{"formula": "GaAl", "sg": "R-3m, no. 166", "case": "-3% biaxial strain in the (0001) plane", "xc": "PBE+D4", "remark": "doubtful: the k-mesh, or the interpolation on it, may be too coarse", "strain-induced change in total energy [meV per atom]": 2.091, "average in-plane stress (tensile positive) [GPa]": -1.043}
{"formula": "InAlP2", "sg": "Pna2_1, no. 33", "xc": "r²SCAN+rVV10", "V/N [Å³/atom]": 22.8}
{"formula": "aurous sulfide", "sg": "Pn-3m, no. 224", "xc": "PBEsol+D3", "V/N [Å³/atom]": 23.5, "lab value": "volume = 21.09 Å³/atom (diffraction)"}
{"formula": "vacancy-ordered double perovskite cesium hexaiodoplatinate", "xc": "HSE06", "theoretical direct gap E_g^dir [eV]": 1.18, "lab value": "optical gap = 1.3 eV (powder, UV-vis-NIR with integrating sphere)"}
{"formula": "vanadium disilicide", "sg": "Fddd, no. 70", "xc": "r2SCAN", "V/N [Å³/atom]": 12.5, "lab value": "VSi2 (P6422): volume = 12.82 Å³/atom (diffraction)"}
{"formula": "Li2PdSn", "sg": "F-43m, no. 216", "xc": "r2SCAN", "V/N [Å³/atom]": 15.9}
{"formula": "MoFe3GaAl", "sg": "P4/nmm, no. 129", "xc": "r2SCAN", "remark": "the magnetic order is undecided", "largest site-resolved magnetic moment [μB]": 2.41, "magnetisation μ_0M [T]": 0.00, "Fermi-level spin polarization magnitude [%]": 0.0}
{"formula": "wurtzite boron phosphide", "case": "+1.6% biaxial strain in the (11-20) plane", "xc": "SCAN", "V/N [Å³/atom]": 11.9, "lab value": "unstrained BP (F-43m): volume = 11.68 Å³/atom (diffraction)"}
{"formula": "K2NiF4-type Sr2CrO4", "xc": "r2SCAN", "density of states within about 0.4 eV of the Fermi energy [states/eV per atom]": 0.337, "DOS spin polarization near E_F [%]": 99.98, "highest spin magnetic moment among all atomic sites [μB]": 1.643}
{"formula": "MgSiH6", "sg": "R-3", "xc": "r2SCAN", "ρ [g/cc]": 1.42, "E_coh per atom [eV/atom]": 2.57}
{"formula": "FrRb2SnF7", "sg": "P4/mbm, no. 127", "xc": "r2SCAN", "magnetization M [Bohr magnetons per atom]": 0.00}
{"formula": "Sr2Ca2Fe4O9", "sg": "I4/mmm", "xc": "r2SCAN", "ρ [g/cc]": 4.82, "E_coh per atom [eV/atom]": 5.38}